{"compound": "MoFeB2", "space_group": "Amm2", "method": "r2SCAN", "energy above hull [meV/atom]": 50, "cohesive energy [eV/atom]": 6.01, "states at Fermi level [per eV per atom]": 0.40, "unenhanced Sommerfeld coefficient [mJ/(mol K²)]": 3.76, "density [g/cm³]": 7.68}
{"compound": "YScCSe", "space_group": "P63mc", "method": "r2SCAN", "energy above hull [meV/atom]": 36, "cohesive energy [eV/atom]": 5.93, "states at Fermi level [per eV per atom]": 0.014, "unenhanced Sommerfeld coefficient [mJ/(mol K²)]": 0.12, "density [g/cm³]": 5.09}
{"compound": "CaPb2CdTe4", "space_group": "P2/m", "method": "r2SCAN+rVV10", "energy above hull [meV/atom]": 59, "cohesive energy [eV/atom]": 3.27, "states at Fermi level [per eV per atom]": 0.006, "unenhanced Sommerfeld coefficient [mJ/(mol K²)]": 0.112, "density [g/cm³]": 6.96, "formation energy with spin-orbit coupling [eV/atom]": -0.745}
{"compound": "LiUO2(PO4)·4H2O", "space_group": "P4/n", "method": "r2SCAN+rVV10", "isochoric heat capacity (50 K) [J/(mol K)]": 55, "isochoric heat capacity (100 K) [J/(mol K)]": 128, "isochoric heat capacity (200 K) [J/(mol K)]": 225, "isochoric heat capacity (298 K) [J/(mol K)]": 290, "isochoric heat capacity (600 K) [J/(mol K)]": 386, "isochoric heat capacity (1000 K) [J/(mol K)]": 437}
{"compound": "Hf2TlC MAX phase", "method": "r2SCAN", "energy above hull [meV/atom]": 0.0, "cohesive energy [eV/atom]": 6.33, "states at Fermi level [per eV per atom]": 0.23, "unenhanced Sommerfeld coefficient [mJ/(mol K²)]": 2.20, "density [g/cm³]": 13.41, "formation energy with spin-orbit coupling [eV/atom]": -0.747, "measured": "density 13.65 g/cm³ (M2AX (211 MAX phase), theoretical density from lattice parameters)"}
{"compound": "TiW2CrN2", "space_group": "P4mm", "method": "PBEsol+DMFT", "electronic heat capacity coefficient γ [mJ/(mol K²)]": 4.980}
{"compound": "FeS", "space_group": "P4/nmm", "system": "uniaxial strain ∥ [100]: -1%", "method": "PBEsol+DMFT", "electronic heat capacity coefficient γ [mJ/(mol K²)]": 3.110, "measured": "FeS (P4/nmm): Sommerfeld coefficient 5.1 mJ/(mol K²) (at a low temperature, from the heat capacity, on a single crystal)"}
{"compound": "SnMoO4", "space_group": "I41md", "method": "r2SCAN", "energy above hull [meV/atom]": 72, "cohesive energy [eV/atom]": 5.29, "states at Fermi level [per eV per atom]": 0.12, "unenhanced Sommerfeld coefficient [mJ/(mol K²)]": 1.68, "density [g/cm³]": 6.55, "formation energy with spin-orbit coupling [eV/atom]": -1.913}
{"compound": "AgPu2F8", "space_group": "C2/m", "method": "r2SCAN", "energy above hull [meV/atom]": 42, "cohesive energy [eV/atom]": 4.99, "states at Fermi level [per eV per atom]": 0.68, "unenhanced Sommerfeld coefficient [mJ/(mol K²)]": 17.7, "density [g/cm³]": 7.80, "formation energy with spin-orbit coupling [eV/atom]": -3.505}
{"compound": "Ti3VC4", "space_group": "Cmmm", "method": "r2SCAN, harmonic", "ratio of the lowest phonon gap's upper edge to its lower (1 if there is no gap) by r2SCAN": 1.07, "zero-point energy by r2SCAN [meV per atom]": 82.4, "vibrational entropy at 298 K by r2SCAN [J/(mol K)]": 104.8}
{"compound": "Mg2NiPdAs2", "space_group": "Ibam", "method": "r2SCAN", "energy above hull [meV/atom]": 58, "cohesive energy [eV/atom]": 3.53, "states at Fermi level [per eV per atom]": 0.38, "unenhanced Sommerfeld coefficient [mJ/(mol K²)]": 5.40, "density [g/cm³]": 6.06}
{"compound": "Cm6ZrO12", "space_group": "R-3", "method": "r2SCAN", "energy above hull [meV/atom]": 0.0, "cohesive energy [eV/atom]": 6.72, "states at Fermi level [per eV per atom]": 0.35, "unenhanced Sommerfeld coefficient [×10⁻⁴ k_B/K per atom]": 0.99, "density [g/cm³]": 10.49, "net moment [μB per formula unit]": 40}
{"compound": "Ba2PtSn3", "space_group": "Pmm2", "method": "r2SCAN", "energy above hull [meV/atom]": 34, "cohesive energy [eV/atom]": 4.05, "states at Fermi level [per eV per atom]": 0.45, "unenhanced Sommerfeld coefficient [mJ/(mol K²)]": 6.42, "density [g/cm³]": 6.89, "formation energy with spin-orbit coupling [eV/atom]": -0.785}
{"compound": "Ti4CrSb2", "space_group": "I4/mcm", "method": "r2SCAN", "energy above hull [meV/atom]": 91, "cohesive energy [eV/atom]": 4.28, "states at Fermi level [per eV per atom]": 0.28, "unenhanced Sommerfeld coefficient [mJ/(mol K²)]": 4.69, "density [g/cm³]": 6.04, "formation energy with spin-orbit coupling [eV/atom]": -0.381}
{"compound": "Li2Ni19Si6O32", "space_group": "C2/m", "method": "harmonic phonons (r2SCAN, with PBEsol+U's Born charges)", "ratio of the lowest phonon gap's upper edge to its lower (1 if there is no gap) by r2SCAN": 1.11, "zero-point energy by r2SCAN [meV per atom]": 75.0, "vibrational entropy at 298 K by r2SCAN [J/(mol K)]": 914, "harmonic heat capacity at 298 K by r2SCAN [J/(mol K)]": 1068}
{"compound": "ScNi2RuC", "space_group": "P4/mmm", "method": "r2SCAN", "energy above hull [meV/atom]": 26, "cohesive energy [eV/atom]": 5.75, "states at Fermi level [per eV per atom]": 0.45, "unenhanced Sommerfeld coefficient [mJ/(mol K²)]": 5.30, "density [g/cm³]": 7.63}